Within HSE, Tl3BiBr6 (space group P42/m) is found to have a computed min. direct gap of 3.36 eV and a computed fundamental gap including spin–orbit effects of 2.42 eV.
Pb$_2$Bi$_4$Sb$_2$Te$_{11}$ (space group R3m) was studied in HSE, where its computed min. direct gap equals 0.83 eV.
BiSbSe$_2$S (space group R3m) was studied in HSE, where its computed min. direct gap equals 0.55 eV.
K2MgNiF6 (space group P4/mmm) was studied in r²SCAN+U, where its computed min. direct gap equals 5.27 eV.
Within HSE, Ba$_4$P$_2$S (space group I$\bar{4}$2d) is found to have a computed min. direct gap of 1.91 eV.
zinc blende MnSe was studied in HSE, where its computed min. direct gap equals 3.30 eV and its theoretical density equals 4.32 g/cm^3. As measured, MnSe (F-43m) has a band gap of 3.4 eV (film). As measured, MnSe (Fm-3m) has a density of 5.55 g/cm³ (288 K).
Within HSE, Ca3NH3 (space group Pm-3m) is found to have a computed min. direct gap of 3.90 eV.
Cs$_2$WS$_4$ (space group Pm) was studied in HSE, where its computed min. direct gap equals 3.09 eV.